First-principles data

* α-SnSe (Pnma): r2SCAN meta-GGA volume 28 Å³/atom [lab value: SnSe (Fm-3m): volume = 27.27 Å³/atom (diffraction)]
* Cd3SeS2 (#43), Vac_{Se}, in the growth regime where the defect forms most readily: r2SCAN+rVV10 with HSE06 band edges (remark: further charges may be stable) formation energy (E_F = E_g/2) 1.18 eV
* ordered Zr0.5Ti0.5SeS (#6), 1/1 superlattice: TM (remark: doubtful: it includes the strain energy of another functional's geometry) formation enthalpy -1.4 eV per atom
* Tl4HgBr6 (P4/mnc): r2SCAN+rVV10 calculated energy band gap 1.9 eV
* Cs2PaBr6 (Fm-3m): HSE06 hybrid DFT calculated energy band gap 3.3 eV
* Sn3Pd2Y3 (#63): r2SCAN meta-GGA intensity reflection coefficient at 450 nm 44 %, intensity reflection coefficient at 550 nm 46 %, intensity reflection coefficient at 633 nm 46 %, intensity reflection coefficient at 650 nm 47 %
* InPtYb (#189): r2SCAN meta-GGA V_zz(In) -2.26 ×10²¹ V/m², In-site field-gradient asymmetry parameter 0.05, magnitude of e²qQ/h at the In site 42.2 MHz, In NQR frequency ν_NQR (highest line) 7.04 MHz
* Ba3SeS2 (Immm): HSE06 hybrid DFT electronic part of the relative permittivity (ε_el) 4.42, optical index n 2.10, birefringence Δn 0.002, R (below E_g) 0.126, electronic polarizability 25.8 Å³ per formula unit
* PtZnBa3O6 (#167): r2SCAN meta-GGA volume 15 Å³/atom
* CuAg3Sb3Se8 (#166): r2SCAN meta-GGA magnitude of the Cu spin magnetic moment with spin-orbit coupling 0.38 μ_B, net spin magnetic moment including spin–orbit interaction 1.17 μB per formula unit
* NbCaF6 (#5): r2SCAN meta-GGA electron effective mass m* 29.00 m_e
* Al2ZrSi (#139): r2SCAN meta-GGA absorption cross section per unit volume of a small sphere in water from 400 to 700 nm 8.3 μm²/μm³, absorption cross section per unit volume of a small sphere in water from 700 to 1350 nm 4.5 μm²/μm³
* SnLiNO (#59): PET-OMAD-S (machine-learned potential) volume 11 Å³/atom
* In2Po3 (#44): r2SCAN+rVV10 formation enthalpy -0.3 eV per atom
* C6Te2F12 (#14): r2SCAN+rVV10 closest C–F contact distance 1.34 Å, NN C–C separation 1.52 Å, closest C–Te contact distance 2.18 Å
* H3F2 (P1), at 6 GPa: rVV10 lowest zone-centre optic mode frequency (negative when imaginary) 70.82 cm⁻¹
* HoRbP4O12 (#14): HSE06 hybrid DFT (remark: 4f levels left out) calculated energy band gap 7.6 eV
* rhombohedral YOF(01-12) with a scheelite-type SrZnF4(112) overlayer: r2SCAN+rVV10 with HSE06 band edges VBM of SrZnF4 relative to YOF -2.25 eV, CBM of SrZnF4 relative to YOF -1.25 eV
* AlTlGeS3 (#11), N_{S}, site 2e, (x, y, z) = (0.64, 0.25, 0.4), μ limit with the lowest defect E_form: r2SCAN with HSE06 band edges ΔE_f(q = 0) with the Fermi energy at the VBM 1.77 eV, ΔE_f(q = -1) with the Fermi energy at the VBM 1.78 eV
* Rh3Hf(111) surface (#221), top layer Rh3Hf, then Rh3Hf: r2SCAN meta-GGA γ_surf 2.3 J m-2
* LaN (#194), in the unit cell of YN: DFT (PBEsol) density of electronic states g(E) within roughly 0.2 eV on either side of the Fermi level 0.281 states/eV per atom, average v_F 3.885 10⁵ m/s
* La2Si3O9 (#176): r2SCAN meta-GGA root-mean-square displacement of La along one axis at 0 K 0.036 Å, root-mean-square displacement of Si along one axis at 0 K 0.042 Å, root-mean-square displacement of O along one axis at 0 K 0.060 Å
* Ir3DyB2 (#191): r2SCAN + SOC (remark: The undoped crystal's own electrons and holes change the coefficient by 10 μV/K or more up to 10²¹ per cm³ at 300 K, up to 10²¹ at 600 K and up to 10²¹ at 900 K, and the second set's often at heavier doping and lower temperature too. Those values, of which some even have their sign reversed, hang on the overlap, and on giving electrons and holes the same relaxation time. r2SCAN can close a real gap. In the DFT code and without spin-orbit coupling, HSE06 gives these bands no gap) intrinsic Seebeck coefficient at 300 K with DOS scattering -9 uV/K, intrinsic Seebeck coefficient at 600 K with DOS scattering -15 uV/K, intrinsic Seebeck coefficient at 900 K with DOS scattering -22 uV/K
* bixbyite In2O3 (Ia-3), Zn on In's site next to interstitial F: HSE06 hybrid DFT (remark: Zn_In–F_i can rearrange into a lower defect) defect magnetic moment μ in the q = -1 state 1 μ_B, defect magnetic moment μ in the q = -2 state 0 μ_B